r2SCAN+rVV10 run on monoclinic PuLiKBr5 in C2/c, no. 15 finished: energy above hull = 59 meV/atom, cohesive energy = 3.57 eV/atom, density = 4.24 g/cm³, formation energy with spin-orbit coupling = -1.849 eV/atom
r2SCAN+U run on orthorhombic Fe4Sr4O11 in Cmmm, no. 65, neutral vacant Sr site (Va_Sr), site 2b at 0.5 0 0, Sr-rich finished: change of net moment = 0.0 μB
r2SCAN+DMFT at 600 K with a fixed double counting, paramagnetic run on tetragonal iron digermanide (FeGe2) in I4/mcm, no. 140 finished: paramagnet's gap by DMFT = 0.0 eV, largest instantaneous local moment along one axis by DMFT = 1.90 μB, paramagnet's largest lasting local moment along one axis by DMFT = 0.92 μB [experiment: band gap 0 eV (metallic, no gap)]
DFT (r2SCAN) run on hexagonal Hf5Ge3 in P63/mcm, no. 193 finished: volume = 19.0 Å³/atom
DFT (r2SCAN) run on orthorhombic Ga4CuNiSc2 in Amm2, no. 38, (001)-oriented surface, Ni-terminated, with 2 Ga beneath finished: work function = 4.43 eV
r2SCAN+rVV10 run on C18H18OSi in P21 finished: formation energy = -0.07 eV/atom
DFT (r2SCAN) run on tetragonal In2Ti3Ca in P4/mmm, no. 123 finished: magnetic moment = 0.00 μB/atom
DFT (r2SCAN) run on tetragonal BeCu2SiTe4 in I-4, no. 82 finished: density = 5.60 g/cm³, energy above competing phases = 8 meV/atom, cohesive energy = 3.37 eV/atom
vdW-DF3-opt2 run on half-Heusler ZrCoSb in F-43m finished: isotropic shear modulus = 80.3 GPa, isotropic Young's modulus = 203 GPa, isotropic Poisson's ratio = 0.262, elastic constant C11 = 278 GPa, elastic constant C12 = 74.2 GPa, elastic constant C13 = 74.2 GPa [experiment: Young's modulus 207 GPa (half-Heusler, polycrystal, PEM)]
r2SCAN shifted to the HSE06 gap run on rhombohedral ZnCdSeS in R3m, no. 160 finished: calculated onset above band gap = 0.06 eV, onset of direct absorption at 10 per μm = 3.58 eV, direct absorption at 589 nm = 2.4 per μm, efficiency of an ideal solar cell 0.5 μm thick by direct absorption = 26.3 %
r2SCAN+rVV10 run on molybdomenite (lead selenite) finished: bulk modulus = 56 GPa
r2SCAN+rVV10 run on orthorhombic Bi4In3Mg4 in Immm, no. 71 finished: colour CIELAB (L*) = 82, colour CIELAB (a*) = 1, colour CIELAB (b*) = -2, colour CIELAB (C*) = 2
DFT (r2SCAN) run on YNb3S6 in P63/mcm finished: bulk over shear modulus = 1.58, longitudinal sound speed = 6.08 km/s, transverse sound speed = 3.56 km/s, mean sound speed = 3.95 km/s, Debye temperature = 432 K, minimum lattice thermal conductivity = 0.99 W/(m K)
HSE06+SOC run on rhombohedral Y6SeO12 in R-3, no. 148, n-type carriers finished: Seebeck coefficient at 900 K (doping 1e+18 per cm³) = -642 μV/K, Seebeck coefficient at 900 K (doping 1e+19 per cm³) = -444 μV/K, Seebeck coefficient at 900 K (doping 1e+20 per cm³) = -252 μV/K, Seebeck coefficient at 900 K (doping 1e+21 per cm³) = -92 μV/K
DFT (r2SCAN) run on tetragonal GaAu4Sr2Si3 in P-4m2, no. 115 finished: interband ε2 (0.5 eV) = 45, interband ε2 (0.75 eV) = 32, interband ε2 (1 eV) = 21, interband ε2 (1.25 eV) = 16, interband ε2 (1.5 eV) = 15, interband ε2 (2 eV) = 13
DFT (r2SCAN) run on amorphous Co71B22Zr7 (remark: a learned potential made the glass) finished: density = 8.09 g/cm³